{"compound": "F-43m GaAs(110) on I-42d MgSiAs2(110), fit 2", "method": "r2SCAN+rVV10 with dielectric-dependent hybrid r2SCAN band edges", "remark": "this method missed its lab check", "valence band discontinuity ΔEv (positive if higher in GaAs) [eV]": 0.61, "conduction band discontinuity ΔEc (positive if higher in GaAs) [eV]": -0.01}
{"compound": "CuCrO2", "space_group": "P63/mmc", "system": "-1.5% biaxial strain in the (0001) plane", "experimental value": "CuCrO2 (R-3m): ordered moment = 2.8 μB (for Cr, give or take 0.2, the largest moment of an elliptical helix, at 5 K, by neutron diffraction, on a single crystal)", "method": "HSE06", "largest local spin magnetic moment μ_spin [μB]": 2.879}
{"compound": "Hf5 Na1 S8", "space_group": "P2/m, #10", "method": "r2SCAN", "cell volume per atom [A^3/atom]": 20.8}
{"compound": "Y2CoGa4Ge2", "space_group": "I4/mmm", "method": "r2SCAN", "number of 4d electrons per yttrium atom in filled states": 2.3, "occupied Y 4d band center relative to the Fermi level [eV]": -2.76, "number of 3d electrons per cobalt atom in filled states": 8.0, "occupied Co 3d band center relative to the Fermi level [eV]": -1.88, "number of 4s electrons per gallium atom in filled states": 1.1, "occupied Ga 4s band center relative to the Fermi level [eV]": -6.93}